Table 3. Atomic electron affinity of some elements
Element	EA (eV)
yttrium	0.31
ytterbium	unbound
bromine	3.36
sulfur	2.08
rhenium	0.060
platinum	2.13